PBEsol+DMFT predicts that epsilon-dititanium nitride (Ti2N) (No. 136) (-2.4% (100) biaxial strain) has a coefficient of the T-linear term in the electronic heat capacity of 4.260 mJ/(mol K²). PBEsol+DMFT gives hexagonal Ru₅W (No. 189) a coefficient of the T-linear term in the electronic heat capacity of 11.946 mJ/(mol K²). PBEsol+DMFT gives hexagonal VZrHfN₃ (No. 187) a coefficient of the T-linear term in the electronic heat capacity of 11.634 mJ/(mol K²). PBEsol+DMFT predicts that rhombohedral Al₂AuNi (No. 160) has a coefficient of the T-linear term in the electronic heat capacity of 5.960 mJ/(mol K²). PBEsol+DMFT predicts that hexagonal PdTaSi (No. 189) has a coefficient of the T-linear term in the electronic heat capacity of 7.686 mJ/(mol K²). Experiment gives unstrained NiSi (Pnma) a Sommerfeld coefficient of 1.73 mJ/(mol K²). PBEsol+DMFT gives orthorhombic NiSi (nickel monosilicide) (No. 59) (under +3.6% shear between [100] and [001]) a coefficient of the T-linear term in the electronic heat capacity of 1.376 mJ/(mol K²). PBEsol+DMFT predicts that orthorhombic Ni₇CoB₄ (No. 38) has a coefficient of the T-linear term in the electronic heat capacity of 27.58 mJ/(mol K²). PBEsol+DMFT predicts that the (110) surface of Ru4CoAl5 (P4/mmm) (4.2 Å film) has a coefficient of the T-linear term in the electronic heat capacity of 52.35 mJ/(mol K²).